Simulation summary

Crystal & Space group & System & Functional & Remark & ω_max(Γ) [cm-1] & expt. \\
\hline
Li2AgSn & F-43m & - & PBEsol & without LO-TO splitting & 342 & - \\
Mn2Fe2Ni & I4mm & - & PBEsol & doubtful; without LO-TO splitting & 313 & - \\
Sr2PtO4 & Imma & - & PBEsol & without LO-TO splitting & 611 & - \\
CsNdS2 & P6_3/mmc & - & r2SCAN+rVV10 & without LO-TO splitting & 280 & - \\
ordered PdS0.5Se0.5 & P-4m2 & - & LDA & without LO-TO splitting & 398 & - \\
Ag2HgSiTe3Se & Cm & - & r2SCAN+rVV10 & without LO-TO splitting & 411 & - \\
LaHfBiO6 & P312 & - & MACE-MPA-0 (machine-learned potential) & without LO-TO splitting & 621 & - \\
HfVSi2O7 & C2 & - & r2SCAN+U & without LO-TO splitting & 1186 & - \\
Pb2SnSe2Te & P-3m1 & biaxially strained by +1.5% in the (10-10) plane & r²SCAN & without LO-TO splitting & 139 & - \\
K2CdSnBi2 & P3m1 & - & r²SCAN & without LO-TO splitting & 147 & - \\
ScAs3S6 & R3m & using the ScAs3Se6 cell parameters & PET-OMAD-S+D3(BJ) (machine-learned potential) & without LO-TO splitting & 346 & - \\
Li2TlAsI6 & R-3 & +2% [0001] uniaxial strain & PBEsol & without LO-TO splitting & 252 & - \\
ZrWS2Te2 & P3m1 & - & r2SCAN+rVV10 & without LO-TO splitting & 369 & - \\
CeMn(AsO4)2 & I-4m2 & - & r2SCAN+U & without LO-TO splitting & 901 & - \\
HfV3N2 & Amm2 & using the HfZr3N2 cell parameters & SevenNet-l3i5 (machine-learned potential) & without LO-TO splitting & 585 & - \\
Ca2AgGa & P4/mmm & - & HSE06 & without LO-TO splitting & 185 & - \\
AlB2-type NbB2 & - & shear strain of +3.6% between the [11-20] and [0001] directions & BLYP & without LO-TO splitting & 735 & - \\
PBiO5 & C2/c & - & r²SCAN & without LO-TO splitting & 1033 & - \\
SrC2 & C2/m & - & PBEsol & without LO-TO splitting & 1878 & SrC2 (I4/mmm): highest zone-centre phonon 1850 cm⁻¹ (powder) \\
CdGa4Bi4Se & R3m & - & MACE-MPA-0 (machine-learned potential) & without LO-TO splitting & 187 & - \\
Nb2MoCo & P4/mmm & +2.4% [001] uniaxial strain & PBEsol & without LO-TO splitting & 237 & - \\
rock-salt HfN & Fm-3m & - & PBEsol & without LO-TO splitting & 512 & - \\
Au3VTe4 & P-43m & - & HSE06 & without LO-TO splitting & 258 & - \\
Ni2CrO2(BO3) ludwigite & - & - & r2SCAN+U & without LO-TO splitting & 1349 & - \\